Computed values

## BiSb₃O₉ (space group P2₁/m), tin atom occupying a bismuth lattice site (Sn_Bi), host decomposition products as atomic reservoirs
r2SCAN with HSE06 band edges results
ΔH_f (E_F = E_VBM + E_g/2): 1.68 eV

## rhombohedral LaOF (space group R-3m), O on F's site
DD-RSH-CAM results
remark: further charges may be stable
(-/0) acceptor level above the valence band: 2.26 eV
(-/0) acceptor level below the conduction band: 5.28 eV

## CdI2-type SiS₂, conduction electrons
HSE06 with spin–orbit coupling results
thermopower at 600 K for a doping level of 1e+18 cm⁻³: -660 μV K⁻¹
thermopower at 600 K for a doping level of 1e+19 cm⁻³: -462 μV K⁻¹
thermopower at 600 K for a doping level of 1e+20 cm⁻³: -265 μV K⁻¹
thermopower at 600 K for a doping level of 1e+21 cm⁻³: -88 μV K⁻¹

## a-Si₇₅N₂₅ (ρ = 2.448 g/cm³)
r2SCAN meta-GGA results
remark: a learned potential made the glass
static k value: 13.182

## GaAl3N4 (space group P-4m2), +2% biaxial strain in the (100) plane
r2SCAN meta-GGA results
calculated energy band gap: 3.58 eV
measured: Al0.75Ga0.25N (alloy, wurtzite, P63mc): band gap = 5.25 eV (film, 300 K, deep-UV photoluminescence)

## La₃IrIn₃Sn₂ (space group P-62m)
r2SCAN meta-GGA results
C11: 114 GPa
C12: 41.4 GPa
C13: 46.5 GPa
C33: 130 GPa
C44: 56.6 GPa

## Ba₂CuO₂Cl (space group R-3m), neutral missing copper atom (v_Cu), in the copper-rich limit
r2SCAN meta-GGA results
E_f: 2.07 eV

## Na₂TbWO₄(PO₄) (space group Ibca)
r2SCAN meta-GGA results
K: 64.2 GPa